{"compound": "YMgZr", "space_group": "Pmmn", "method": "r2SCAN", "unscreened intraband plasma energy [eV]": 2.95, "smallest eigenvalue of the unscreened plasma frequency tensor [eV]": 2.19, "first (lowest) plasmon energy [eV]": 12.86, "LSPR quality factor −ε′/ε″ (λ = 633 nm)": 0.38, "solar absorptivity of the opaque material [%]": 35, "light transmittance τv of a 10 nm layer [%]": 20}
{"compound": "beta-Al2TiO5", "space_group": "Cmcm", "system": "Mg on Al's site", "method": "r2SCAN with HSE06 band edges", "unpaired-electron count n_unp at a net charge of +2": 1, "unpaired-electron count n_unp at a net charge of +1": 0.00, "unpaired-electron count n_unp at a net charge of 0": 1, "unpaired-electron count n_unp at a net charge of -1": 0.00}
{"compound": "gamma-TiCu", "space_group": "P4/nmm, tetragonal", "method": "r2SCAN", "heat of formation [eV atom⁻¹]": -0.14, "experiment": "formation enthalpy = -19.2 kJ/mol (powder, high-temperature calorimetry)"}
{"compound": "CuAlTeSe(101) surface", "space_group": "I212121, orthorhombic", "system": "outermost layer Cu, subsurface Te, from the bulk band edges", "method": "r2SCAN", "surface electron affinity (EA) [eV]": 3.82}
{"compound": "BaScP", "space_group": "P4/nmm, tetragonal", "method": "r2SCAN+rVV10", "lightness (L*)": 58, "a* coordinate in CIELAB color space": -1, "CIELAB b* (+ yellow, − blue)": 2, "CIE 1976 a,b chroma": 2}
{"compound": "InSb2S4Cl", "space_group": "C2/m, monoclinic", "method": "HSE06+D3", "cell parameter a [Å]": 19.506, "b-axis lattice constant [Å]": 3.810, "c [Å]": 11.265, "angle between the a and c axes [°]": 117.79, "experiment": "a = 19.877, b = 3.852, c = 11.484 Å (293 K, X-ray diffraction, on the paper's own axes)"}
{"compound": "Cu3SbS3", "space_group": "P212121", "method": "HSE06 + SOC", "a-axis Seebeck coefficient αa (undoped, T = 900 K) [μV K⁻¹]": -219, "thermoelectric power of the undoped crystal parallel to the b axis at 900 K [μV K⁻¹]": -767, "intrinsic Seebeck coefficient along the c axis at 900 K [μV K⁻¹]": -425}
{"compound": "Mn2HF3", "space_group": "P21/c", "method": "r2SCAN", "crystal density [g/cc]": 3.75, "ΔE vs. competing phases [meV per atom]": 54, "atomization energy per atom [eV atom⁻¹]": 4.03}
{"compound": "SnSi7N10", "space_group": "Pc, monoclinic", "method": "r2SCAN", "average Bader charge of Sn [e]": 1.29, "average Bader charge of Si [e]": 3.20, "average Bader charge of N [e]": -2.37}
{"compound": "Y3NiGe3", "space_group": "C2/m, monoclinic", "method": "r2SCAN", "imaginary part of the interband dielectric function at 0.5 eV": 46, "imaginary part of the interband dielectric function at 0.75 eV": 42, "imaginary part of the interband dielectric function at 1 eV": 31, "imaginary part of the interband dielectric function at 1.25 eV": 15, "imaginary part of the interband dielectric function at 1.5 eV": 14, "imaginary part of the interband dielectric function at 2 eV": 14}
{"compound": "Ta2WCu", "system": "(110) film, about 9 Å thick", "method": "rev-vdW-DF2", "E_vac − EF [eV]": 5.00}
{"compound": "NaBr·2H2O", "space_group": "P21/c", "system": "electrons", "method": "r2SCAN + SOC", "maximum PF/τ at 300 K [×10¹⁰ W/(m K² s)]": 2.7, "maximum PF/τ at 600 K [×10¹⁰ W/(m K² s)]": 7.6, "maximum PF/τ at 900 K [×10¹⁰ W/(m K² s)]": 14}